First-principles data

Crystal  Symmetry  Case  Functional  Result  observed
3R-copper aluminum dioxide  -  (11-20) in-plane biaxial strain of -1%  PBEsol  volume 9.8 Å3/atom  unstrained CuAlO2 (R-3m): volume = 10.04 Å³/atom (diffraction)
trinickel disulphide  P-42_1m  -  HSE06  magnitude of the largest Ni magnetic moment within atomic spheres 0.90 μ_B  -